Experimental results

composition	unit-cell volume (measured)
TmSnPd2 (Fm-3m, Z = 4, diffraction)	306.2 Å³, or 19.14 Å³ per atom
Tl5Te3 (I-4, Z = 4, diffraction)	1005 Å³, or 31.40 Å³ per atom
GeO2 (P42/mnm, 6 atoms per cell, diffraction)	55.57 Å³, or 9.26 Å³ per atom
CuGaSe2 (chalcopyrite, I-42d, Z = 4, 298 K)	346.2 Å³, or 21.64 Å³ per atom
CaSn2Pd (Cmcm, Z = 4, X-ray diffraction)	367.6 Å³, or 22.98 Å³ per atom
NiTi (CsCl type, Pm-3m, 2 atoms per cell)	27.54 Å³, or 13.77 Å³ per atom
C14H6Ag2N2NiO10 (P-1, Z = 1, 298 K, diffraction)	389.1 Å³, or 11.12 Å³ per atom
ScGePt (Pnma, Z = 4, X-ray diffraction)	205.8 Å³, or 17.15 Å³ per atom
Sm2O3 (I213, 80 atoms per cell, diffraction)	1306 Å³, or 16.32 Å³ per atom
TeCl4 (C2/c, Z = 16, diffraction)	2418 Å³, or 30.23 Å³ per atom
Cr3P (Fe3P type, I-4, Z = 8)	381.9 Å³, or 11.93 Å³ per atom
CaSe (B1, Fm-3m, 8 atoms per cell)	208.7 Å³, or 26.09 Å³ per atom
MgEr2Se4 (Fd-3m, 56 atoms per cell, powder, experimental value quoted from ICSD)	1511 Å³, or 26.98 Å³ per atom
Ba2CaReO6 (Fm-3m, 40 atoms per cell, diffraction)	586.6 Å³, or 14.66 Å³ per atom
RbLu3F10 (Cmce, Z = 8, diffraction)	1780 Å³, or 15.90 Å³ per atom
Fe (bcc, Im-3m, 2 atoms per cell, bulk)	23.55 Å³, or 11.78 Å³ per atom
MoIr3 (MgCd3 type, P63/mmc, Z = 2)	114.3 Å³, or 14.29 Å³ per atom
H20C14SO2 (P1, Z = 2, 296 K, diffraction)	737.9 Å³, or 9.97 Å³ per atom
PbO (P4/nmm, Z = 2, 295 K, diffraction)	79.33 Å³, or 19.83 Å³ per atom
Ti2BRh6 (Fm-3m, 36 atoms per cell, single crystal, single-crystal structure refinement)	478 Å³, or 13.28 Å³ per atom
C9H8O3 (P-1, 40 atoms per cell, 223 K, diffraction)	382.9 Å³, or 9.57 Å³ per atom
PbO (P4/nmm, Z = 2, 182 K, diffraction)	78.68 Å³, or 19.67 Å³ per atom
Rb2TeI6 (P4/mnc, Z = 2)	781.8 Å³, or 43.43 Å³ per atom
NaWO3 (perovskite, Pm-3m, Z = 1, cubic or pseudocubic cell)	57.61 Å³, or 11.52 Å³ per atom
BAsO4 (quartz type, P3121, 18 atoms per cell)	186.2 Å³, or 10.34 Å³ per atom
CaGa2S4 (P21/c, 56 atoms per cell, 270 K, diffraction)	1263 Å³, or 22.55 Å³ per atom
CsGa7 (R-3m, hexagonal axes, 48 atoms per cell, diffraction)	1102 Å³, or 22.97 Å³ per atom
CdSiP2 (chalcopyrite, I-42d, Z = 4)	336.5 Å³, or 21.03 Å³ per atom
Ba2MnMoO6 (Fm-3m, 40 atoms per cell, diffraction)	544.9 Å³, or 13.62 Å³ per atom
La (α (hcp'), P63/mmc, 4 atoms per cell)	148.7 Å³, or 37.17 Å³ per atom
Sb2Te3 (tetradymite, R-3m, hexagonal axes, Z = 3, 298 K)	479.6 Å³, or 31.97 Å³ per atom
TiNiO3 (R-3, hexagonal axes, Z = 6, diffraction)	303.3 Å³, or 10.11 Å³ per atom